## TlCs4SbCl12 [I41/amd, no. 141]
r2SCAN+rVV10 results
heat of formation: -1.68 eV per atom

## In3LaS6 [P21/m, no. 11]
r2SCAN with spin–orbit coupling results
spin splitting of the valence band: 0.00 meV
valence-band spin-splitting constant: 0.00 eV Å
spin-orbit-induced spin splitting in the conduction band: 0.00 meV
conduction-band spin-splitting coefficient α: 0.00 eV Å

## NiRuMoW [Pmmm, no. 47]
LDA results
calculated bandgap: 0.00 eV

## SrPtCuSb2 [P4/nmm]
r²SCAN results
electric field gradient (EFG) Vzz at strontium nuclei: 2.73 ×10²¹ V/m²
EFG asymmetry parameter η at the Sr site: 0.00
magnitude of e²qQ/h at the Sr site: 20.1 MHz
highest zero-field quadrupole resonance frequency of the Sr nuclei: 3.35 MHz
electric field gradient (EFG) Vzz at copper nuclei: -0.84 ×10²¹ V/m²
EFG asymmetry parameter η at the Cu site: 0.00

## K2LiInAs2 [Cmce]
r2SCAN+rVV10 results
compression modulus: 29 GPa

## Nb3CrGa2C2 [P3m1]
r²SCAN results
⟨μ_spin(Cr)⟩ including induced moments: 2.23 Bohr magnetons

## Rh3EuGe7 [R-3c, no. 167]
r²SCAN results
heat of formation: -0.48 eV per atom

## β-Ga2O3, S-Zr pair (S_O–Zr_Ga)
HSE06 results
remark: S_O–Zr_Ga(+5) may not be converged; the host may rearrange around S_O–Zr_Ga(+5); S_O(+4) may not be converged; the host may rearrange around S_O(+4)
E_bind (isolated defects minus complex) for S_O^4+ + Zr_Ga^1+ ⇌ (S_O–Zr_Ga)^5+: -1.49 eV

## AgBi(CO3)2 [C2/c]
r²SCAN results
ΔE(VB1–VB2): 0.00 eV

## Fe8Ni [I4/mmm]
PBEsol results
electrical resistivity along the a axis at 300 K: 9.9 micro-ohm cm
electrical resistivity along the c axis at 300 K: 9.1 micro-ohm cm

## Al4Ru5Ta [P4/mmm, no. 123]
LDA results
remark: doubtful: it includes the strain energy of another functional's geometry
heat of formation: -0.61 eV per atom

## C18H16N2PtS2 [Cc, no. 9]
HSE06 results
calculated minimum direct band gap: 2.91 eV
calculated Eg^SOC: 2.81 eV
calculated lowest direct bandgap including spin-orbit interaction: 2.82 eV

## BaBiBSe4 [P21/m]
r2SCAN+rVV10 results
energy above the ground-state hull: 42 meV atom⁻¹
cohesive energy: 4.04 eV per atom
D_calc: 6.16 g/cc
formation enthalpy with spin-orbit coupling: -0.871 eV per atom

## BP2H5 [P1]
r2SCAN+rVV10 results
ΔE(VB1–VB2): 1.41 eV

## Rh3Ti2Y [P4/mmm, no. 123]
r²SCAN results
ab-plane electron-phonon resistivity at 300 K: 36.24 micro-ohm cm
ρc (phonon-limited, 300 K): 164.2 micro-ohm cm
total EPC strength λ: 0.404
electron mean free path λ (300 K): 4.704 nm

## HgAg4Ge2S7 [Cc, no. 9]
r²SCAN results
heat of formation: -0.30 eV per atom

## amorphous HfSiO4/crystalline NbTiN2 interface, interfacial oxygen 4.5 nm⁻²
r²SCAN results
remark: a learned potential made the glass
vacuum work function of the separated metal slab: 5.547 eV

## Hf2CrN3 [I4/mmm], (001) surface, 6.6 Å film
HSE06 results
remark: doubtful: it includes the strain energy of another functional's geometry
surface energy per unit area: 1.13 J m-2

## InHfSc [I4mm, no. 107]
r²SCAN results
real part of the dielectric constant at a wavelength of 633 nm: 3.4
imaginary part of the dielectric constant at a wavelength of 633 nm: 21

## BiGa2Zn2 [I4/mmm, no. 139]
r²SCAN results
electric field gradient (EFG) Vzz at zinc nuclei: -3.62 ×10²¹ V/m²
EFG asymmetry parameter η at the Zn site: 0.00
magnitude of e²qQ/h at the Zn site: 10.7 MHz
highest zero-field quadrupole resonance frequency of the Zn nuclei: 3.20 MHz
electric field gradient (EFG) Vzz at gallium nuclei: 1.11 ×10²¹ V/m²
EFG asymmetry parameter η at the Ga site: 0.00

## Bi4In2SrBa2 [C2/m, no. 12]
r2SCAN+rVV10 results
elastic stiffness C44: 18.7 GPa
elastic stiffness C55: 19.0 GPa
elastic stiffness C66: 19.7 GPa
elastic stiffness C15: 4.6 GPa
elastic stiffness C25: -2.3 GPa
elastic stiffness C35: -1.0 GPa

## β-K2SO4-type ZnRb2Br4
r2SCAN+rVV10 shifted to the HSE06 gap results
index of refraction along a at a wavelength of 589 nm: 1.76
index of refraction along b at a wavelength of 589 nm: 1.75
refractive index along the c axis at 589 nm: 1.74

## LaYBC2 [I4mm], (100) surface, 7.5 Å film
WC results
density of states N(E) averaged over approximately EF ± 0.2 eV: 0.534 states/eV per atom

## Li [Im-3m]
PET-OMAD-S (machine-learned potential) results
cell volume per atom: 20.2 Å³/atom
experiment: volume = 21.05 Å³/atom (20 K, diffraction)

## Ti5CuAu2 [P4/mmm]
r²SCAN results
D_calc: 8.83 g/cc
E_compound − E_competing phases: 161 meV atom⁻¹
cohesive energy: 4.47 eV per atom
total DOS at the Fermi energy: 0.75 per eV per atom

## YPSe3S [P-1]
r2SCAN+rVV10 results
compression modulus: 19 GPa

## W2Cs3NCl10 [I4/mmm, no. 139]
r2SCAN+U+rVV10 results
in-plane (ab) hole effective mass: 36 mₑ

## Ba2Ge2Te5 [Pna21, no. 33], O on the Te site (O_Te), Wyckoff site 4a, x = 0.06, y = 0.68, z = 0.95
r2SCAN+rVV10 with HSE06 band edges results
ZPL for capture of a valence-band hole (initial charge state -2): 1.03 eV
dFC (hole capture, initial charge state -2): 0.46 eV
mean phonon energy of the q → q + 1 hole-capture transition with q = -2: 17 meV
lower bound on the electron–phonon coupling strength (Huang–Rhys S) for hole capture at defect charge -2: 26.9
classical hole capture barrier (q = -2): 0.18 eV
Eem (radiative h⁺ capture, initial charge -2): 0.57 eV

## Mg2Nb2VO8 [C2/c]
r2SCAN+U shifted to the HSE06 gap results
589 nm refractive index for polarization 38° off the c-axis: 2.54
index of refraction along b at a wavelength of 589 nm: 2.77
589 nm refractive index along an indicatrix axis inclined at 39° to a: 2.80

## InScCs2I6 [Fm-3m, no. 225]
r2SCAN+rVV10 results
highest zero-field quadrupole resonance frequency of the I nuclei: 117 MHz

## Y3GeS6 [Cmc21, no. 36]
r²SCAN results
yttrium 4d occupation number per atom: 1.7
germanium 4s occupation number per atom: 1.6
Ge 4s-band center vs. EF (occupied states): -8.79 eV
germanium 4p occupation number per atom: 2.0
sulfur 3p occupation number per atom: 4.7
S 3p-band center vs. EF (occupied states): -3.71 eV

## WC-type RuB, uniaxially strained by +1.6% along [11-20]
PET-OMAD-S (machine-learned potential) results
cell volume per atom: 10.0 Å³/atom